DFT results

## Ta3MoZn2C2 [P3m1, no. 156]
r2SCAN results
energy of formation: -0.37 eV per atom

## SrMoO3 [Imma], +1.6% biaxial strain in the (001) plane
r2SCAN results
volume: 12.7 Å³ per atom

## PdAuIn2(110) [Fm-3m, no. 225], 4.7 Å slab
r²SCAN+rVV10 results
work function: 4.50 eV

## Sc3Ti4WTc4Ru4 [Fm-3m, no. 225]
r2SCAN results
shear modulus: 83 GPa
Young's modulus: 220 GPa

## In7As5S3 [P3m1, no. 156]
r²SCAN+rVV10 results
bulk modulus: 44 GPa

## CaTiO3 (010) deposited on GaP (100), coincidence cell 2
r²SCAN+rVV10 results
work of separation: 1.36 J/m²
shortest distance across: 1.87 Å
interface dipole: -0.324 eV

## ordered Hf0.75Zr0.25O2 [P2/m, no. 10]
PBEsol results
lowest optical phonon at the zone centre (negative if imaginary): 77.03 cm⁻¹
mean electronic relative permittivity: 4.879
mean lattice thermal conductivity at 300 K: 15.46 W/(m K)
mean lattice thermal conductivity at 300 K with a single isotope of each element: 15.56 W/(m K)
long-wavelength refractive index (mean over directions): 2.209

## Li2SeO4·H2O [P21, no. 4]
r2SCAN results
bulk over shear modulus: 1.49
longitudinal sound speed: 4.39 km/s
transverse sound speed: 2.61 km/s
mean sound speed: 2.89 km/s
Debye temperature: 385 K
minimum lattice thermal conductivity: 1.1 W/(m K)

## Mg3Rh2PdIn3 [P-62m]
r2SCAN results
resistivity from phonons at 300 K (in the basal plane): 14.58 μΩ cm
resistivity from phonons at 300 K (along c): 27.84 μΩ cm
electron-phonon coupling constant λ: 0.348
electrons' mean free path at 300 K: 9.071 nm

## Ti3Zn2Ga [P4/mmm, no. 123], under biaxial strain of +0.75% in the (001) plane
r2SCAN results
density of states within about 0.2 eV of the Fermi level: 0.905 states/eV per atom
energy relative to the unstrained cell: 0.719 meV/atom
mean in-plane stress, positive in tension: 0.851 GPa

## Tl2CrO4 [C2/m]
HSE06 results
calculated least direct gap: 3.15 eV
calculated band gap with spin-orbit coupling: 3.10 eV
calculated least direct gap with spin-orbit coupling: 3.10 eV

## cubic FeS2(111), outermost layer 3 S, subsurface S, from the bulk band edges
r2SCAN results
surface electron affinity: 5.63 eV

## amorphous Al58Si22Sr20 oxide
r²SCAN+rVV10 results
remark: a learned potential made the glass
density: 3.116 g/cm³
Young's modulus: 84.004 GPa
mean coordination of the cations: 4.731
mean bond length: 2.001 Å
formation energy: -3.201 eV/atom

## Ag2GaS3 [Imm2]
r2SCAN results
resistivity times mean free path along worst axis: 51.8 ×10⁻¹⁶ Ω m²

## MgHg3ZnTe5 [R3m], at 1.5 GPa
PBEsol results
lowest optical phonon at the zone centre (negative if imaginary): 15.35 cm⁻¹

## Fm-3m SrO(100) on P41212 SiO2(100), fit 2
r²SCAN+rVV10 results
shortest distance across: 1.61 Å

## In2Te2S [C2/m, no. 12]
HSE06 + SOC results
undoped conductivity over relaxation time (best conducting, 900 K): 0.00022 ×10¹⁸ per Ω m s
undoped conductivity over relaxation time (second, 900 K): 5.3e-05 ×10¹⁸ per Ω m s
undoped conductivity over relaxation time (third, 900 K): 2.3e-05 ×10¹⁸ per Ω m s

## NbPtSi [P-62m, no. 189]
r2SCAN results
mean Bader basin volume (Nb): 13.7 Å³
mean Bader basin volume (Pt): 20.1 Å³
mean Bader basin volume (Si): 11.9 Å³

## LaY3O6 [Ia-3, no. 206], p-type carriers
r²SCAN + SOC results
Seebeck coefficient at 600 K (doping 1e+18 per cm³): 786 μV/K
Seebeck coefficient at 600 K (doping 1e+19 per cm³): 587 μV/K
Seebeck coefficient at 600 K (doping 1e+20 per cm³): 389 μV/K
Seebeck coefficient at 600 K (doping 1e+21 per cm³): 196 μV/K

## SiO2 [P21/c], -2.25% biaxial strain in the (100) plane, other dimensions held
rev-vdW-DF2 results
calculated smallest direct gap: 6.331 eV
experiment: unstrained SiO2 (P42/mnm): optical gap = 8.75 eV (single crystal, 290 K, optical absorption threshold)

## Si [Pbam, no. 55]
r2SCAN results
nearest neighbours (Si–Si): 2.32 Å

## ScF3 (110) deposited on SrTiO3 (110), coincidence cell 2
r²SCAN+rVV10 results
work of separation: 2.17 J/m²
shortest distance across: 1.96 Å
interface dipole: 1.14 eV

## RbSb2 [C2/m, no. 12]
r²SCAN+rVV10 results
mean Bader basin volume (Rb): 31.2 Å³
mean Bader basin volume (Sb): 44.4 Å³

## ZnSb2 [P21/c, no. 14]
r²SCAN+rVV10 results
volume: 30.5 Å³ per atom

## Pb2(BO3)Br [P321, no. 150]
r2SCAN results
shear modulus: 15.0 GPa
Young's modulus: 39.2 GPa
Poisson ratio: 0.30
density: 6.27 g/cm³
hydrostatic bulk modulus: 29.7 GPa
universal anisotropy index: 0.53

## BeSO4 [I-4, no. 82]
r²SCAN+rVV10 results
shear modulus: 38 GPa
Young's modulus: 86 GPa

## Tl3Ce3TiS8 [R-3m]
r²SCAN+rVV10 results
plasma frequency: 0.41 eV
rms Fermi velocity: 0.72 ×10⁵ m/s
resistivity times mean free path: 330 ×10⁻¹⁶ Ω m²
lowest plasma frequency: 0.29 eV
highest plasma frequency: 0.46 eV
resistivity times mean free path along best axis: 265 ×10⁻¹⁶ Ω m²

## ZrO2 [P42/nmc, no. 137], Fe at the Zr position (Fe(Zr))
r²SCAN with HSE06 band edges results
remark: further charges may be stable
emission width at 300 K (hole capture at charge -2): 0.60 eV

## chalcopyrite ZnSnN2, H at an interstitial site (H(i)), at the chemical potential limit most favorable to the defect
r²SCAN with HSE06 band edges results
formation energy with Fermi level in mid gap: 0.13 eV

## Na3PaPu3Te8 [R-3m]
r²SCAN+rVV10 shifted to the HSE06 gap results
calculated onset above band gap: 0.00 eV
direct absorption at 589 nm: 7.2 per μm
efficiency of an ideal solar cell 0.5 μm thick by direct absorption: 17.9 %

## LaAuTe2 [Pbcm, no. 57], temperature: 300 K
r²SCAN+rVV10 results
lattice thermal conductivity (a): 0.75 W/(m K)
lattice thermal conductivity (b): 1.4 W/(m K)
lattice thermal conductivity (c): 1.5 W/(m K)

## α′-Ga2S3 [Cc, no. 9], under biaxial strain of +2.4% in the (001) plane
r2SCAN results
lowest optical phonon at the zone centre (negative if imaginary): 74.43 cm⁻¹
mean electronic relative permittivity: 5.321
long-wavelength refractive index (mean over directions): 2.307
experiment: unstrained Ga2S3 (γ, F-43m): electronic permittivity = 5.8 (298 K, infrared reflectivity)